Simulation summary

formula, symmetry, experiment, functional, result
HgGa4As4S, R3m, -, Boltzmann equation in the hybrid HSE06, "proportion of lattice thermal conductivity due to interband phonon tunnelling at 300 K (Boltzmann transport, HSE06) 2.00 %; κ_L,max/κ_L,min at 300 K (HSE06, BTE) 5.26; lattice thermal conductivity along the least conductive direction at 300 K (BTE, HSE06) 1.74 W/m-K; average phonon linewidth-to-frequency ratio at 300 K from the Boltzmann transport equation with HSE06 1.20 %; orientation-averaged phonon thermal conductivity at 300 K calculated with the HSE06 hybrid functional 6.69 W/m-K"
ScAlN2, Pmc21, -, Boltzmann equation in the hybrid HSE06, "proportion of lattice thermal conductivity due to interband phonon tunnelling at 300 K (Boltzmann transport, HSE06) 0.32 %; κ_L,max/κ_L,min at 300 K (HSE06, BTE) 1.53; lattice thermal conductivity along the least conductive direction at 300 K (BTE, HSE06) 40.23 W/m-K; average phonon linewidth-to-frequency ratio at 300 K from the Boltzmann transport equation with HSE06 0.55 %; orientation-averaged phonon thermal conductivity at 300 K calculated with the HSE06 hybrid functional 53.5 W/m-K"
CdCa₃O₄, #59, -, Boltzmann equation in the hybrid HSE06, "proportion of lattice thermal conductivity due to interband phonon tunnelling at 300 K (Boltzmann transport, HSE06) 2.61 %; κ_L,max/κ_L,min at 300 K (HSE06, BTE) 2.73; lattice thermal conductivity along the least conductive direction at 300 K (BTE, HSE06) 8.63 W/m-K; average phonon linewidth-to-frequency ratio at 300 K from the Boltzmann transport equation with HSE06 2.11 %; orientation-averaged phonon thermal conductivity at 300 K calculated with the HSE06 hybrid functional 14.0 W/m-K"
InMg₂N, #194, -, Boltzmann equation in the hybrid HSE06, "proportion of lattice thermal conductivity due to interband phonon tunnelling at 300 K (Boltzmann transport, HSE06) 1.02 %; average phonon linewidth-to-frequency ratio at 300 K from the Boltzmann transport equation with HSE06 3.64 %"
Sr3Ga3NbSi2O14, P321, -, Boltzmann equation in the hybrid HSE06, "proportion of lattice thermal conductivity due to interband phonon tunnelling at 300 K (Boltzmann transport, HSE06) 31.90 %; κ_L,max/κ_L,min at 300 K (HSE06, BTE) 1.46; lattice thermal conductivity along the least conductive direction at 300 K (BTE, HSE06) 1.39 W/m-K; average phonon linewidth-to-frequency ratio at 300 K from the Boltzmann transport equation with HSE06 3.13 %; orientation-averaged phonon thermal conductivity at 300 K calculated with the HSE06 hybrid functional 1.6 W/m-K"
rhombohedral LaAlO3, R-3c, thermal conductivity = 9 W/(m K) (295 K), Boltzmann equation in the hybrid HSE06, "proportion of lattice thermal conductivity due to interband phonon tunnelling at 300 K (Boltzmann transport, HSE06) 7.80 %; κ_L,max/κ_L,min at 300 K (HSE06, BTE) 1.29; lattice thermal conductivity along the least conductive direction at 300 K (BTE, HSE06) 8.38 W/m-K; average phonon linewidth-to-frequency ratio at 300 K from the Boltzmann transport equation with HSE06 2.18 %; average lattice thermal conductivity at 300 K from the Boltzmann transport equation (HSE06) 9.19 W/m-K; κ_l,avg (HSE06, T = 300 K, grain size 20 nm) 6.14 W/m-K"